Computed values

In experiments on KGdS2 (R-3m), the volume is 26.20 Å³/atom (303 K, diffraction). We ran r2SCAN on rhombohedral KGdS2 [R-3m] and found that its volume per atom is 26.5 Å³/atom.

We ran MACE-MPA-0 (machine-learned potential) on tetragonal PdCuAsS [P4/nmm] and found that its lowest optical-branch frequency at the BZ center (negative for an imaginary mode) is -30.84 cm-1.

When TiO2(110) [P4_2/mnm] on a BP(110) [F-43m] substrate is calculated with r²SCAN+rVV10, the work of separation is 0.79 J m⁻², the shortest nearest-neighbour distance across the interface is 1.46 Å and the interface dipole is 0.03 eV.

We ran vdW-DF-cx on trigonal MgTlO6I [P312] and found that its lowest optical-branch frequency at the BZ center (negative for an imaginary mode) is 65.60 cm-1.

We ran r²SCAN+rVV10 on tetragonal ordered Mg0.75Hg0.25S [I-42m] and found that its crystallographic density D_x is 3.60 g/cm3, its energy relative to competing phases is 56 meV/atom and its cohesive energy is 3.59 eV per atom.

When orthorhombic Pb6O4(BO3)(NO3) [Pmmn] is calculated with r²SCAN+rVV10, the electron effective mass m* (in-plane) is 1.4 m_0, the DOS effective mass m_d* of the conduction band is 2.0 m_0, the N_c at 300 K is 7.3e+19 per cm³, the spacing of the two lowest CBs is 0.46 eV, the effective mass of a hole (m*_h) is 3.3 m_0 and the in-plane hole mass is 2.6 m_0.

When monoclinic Hf2ThO3I6 [Cm] is calculated with rVV10, the E_f is -2.16 eV per atom.

When Ba5Re3O15Cl [P63cm] is calculated with r2SCAN, the highest LO frequency of the IR-active modes is 942 cm-1.